Simulation summary

| crystal | space group | case | method | remark | top zone-centre optical mode [1/cm] | lab value |
|---|---|---|---|---|---|---|
| rhombohedral La2YAlO6 | R-3, no. 148 | - | r2SCAN meta-GGA | without LO-TO splitting | 693 | - |
| Ba2IrO4 | I4/mmm | -1.5% uniaxial strain along [110] | r2SCAN meta-GGA | without LO-TO splitting | 575 | - |
| hexagonal Y(ClO4)3 | P6_3/m, no. 176 | - | r2SCAN meta-GGA | without LO-TO splitting | 1281 | - |
| monoclinic Sn5PbAs6 | Cm, no. 8 | in the unit cell of Sn5GeAs6 | rVV10 | without LO-TO splitting | 211 | - |
| MgZr3N | Pmmm | -2.4% biaxial strain in the (100) plane | HSE06 hybrid DFT | without LO-TO splitting | 646 | - |
| trigonal Pb4TaNbO9 | P3c1, no. 158 | - | MACE-MPA-0 (machine-learned potential) | without LO-TO splitting | 709 | - |
| rhombohedral PbCd4SeTe4 | R3m, no. 160 | - | PET-OMAD-S+D3(BJ) (machine-learned potential) | without LO-TO splitting | 182 | - |
| Ti5WO13 | P21/c | - | HSE06 hybrid DFT | without LO-TO splitting | 994 | - |
| tetragonal AgCd5 | I4/mcm, no. 140 | - | PET-MAD-S 1.6 (machine-learned potential) | without LO-TO splitting | 188 | - |
| monoclinic HfSnSi2O7 | C2, no. 5 | - | r2SCAN meta-GGA | without LO-TO splitting | 1022 | - |
| cubic aluminium vanadate | F-43m, no. 216 | (001)-plane biaxial strain: +2% | CHGNet 0.3.0 (machine-learned potential) | without LO-TO splitting | 962 | - |
| tetragonal Ti4CoCu | P4/mmm, no. 123 | - | MACE-MPA-0 (machine-learned potential) | without LO-TO splitting | 296 | - |
| Th(SO4)(TeO3) | P21/c | - | r2SCAN+rVV10 | without LO-TO splitting | 1213 | - |
| RaS | Fm-3m | - | DFT (PBEsol) | without LO-TO splitting | 132 | - |
| defect chalcopyrite CdGa2Se4 | I-4 | - | r2SCAN+rVV10 | without LO-TO splitting | 259 | highest zone-centre phonon = 257 cm⁻¹ (single crystal, room-temperature Raman) |
| tetragonal AgCuAsO4 | I-4, no. 82 | - | SevenNet-0 (machine-learned potential) | doubtful: the result may have an error that comes from the set-up or the analysis; without LO-TO splitting | 690 | - |
| tetragonal lanthanum copper oxyselenide | P4/nmm, no. 129 | - | r2SCAN meta-GGA | without LO-TO splitting | 442 | - |
| rhombohedral calcium uranate | - | - | r2SCAN meta-GGA | without LO-TO splitting | 690 | highest zone-centre phonon = 696 cm⁻¹ (Raman spectroscopy) |
| tetragonal MgHfWO6 | P4_2nm, no. 102 | - | r2SCAN meta-GGA | without LO-TO splitting | 883 | - |
| monoclinic Al3Te2Se2 | C2/m, no. 12 | - | PET-OMat-S (machine-learned potential) | without LO-TO splitting | 321 | - |
| orthorhombic vanadium pentafluoride | P2_12_12_1, no. 19 | - | r2SCAN+rVV10 | without LO-TO splitting | 820 | - |
| tetragonal sodium metaaluminate | I-42d, no. 122 | - | DFT-LDA | without LO-TO splitting | 814 | - |
| monoclinic Cs3KRb2Au3Cl3 | Cm, no. 8 | - | r2SCAN+D3(BJ) | without LO-TO splitting | 126 | - |
| rhombohedral Cd3Hg2S5 | R3m, no. 160 | -1% axial strain in the [0001] direction | SevenNet-l3i5+D3(BJ) (machine-learned potential) | without LO-TO splitting | 290 | - |